Compound & Space group & System & Method & Volume [Å³/atom] & measured \\
\hline
TaP & Cmcm, #63 & - & TM & 15 & - \\
Mg$_{2}$SnCdS$_{4}$ & C2/m, #12 & - & PBEsol & 20 & - \\
Au & Fm-3m & -2.4% uniaxial strain along [110] & r²SCAN+D3(BJ) & 17 & unstrained Au (Fm-3m): volume 16.96 Å³/atom (diffraction) \\
ordered Mg$_{0.5}$Zn$_{1.5}$RhSi & P3m1, #156 & - & r2SCAN & 15 & - \\
BaIr$_{2}$ & P6/mmm, #191 & - & r2SCAN & 26 & - \\
Y$_{4}$Ir$_{3}$Ge & Amm2, #38 & - & r2SCAN & 22 & - \\
CaZnP14 & Pnma & - & r2SCAN & 20 & - \\
CaTiO$_{3}$ & R$\bar{3}$, #148 & - & r2SCAN & 12 & CaTiO3 (Pnma): volume 11.18 Å³/atom (diffraction) \\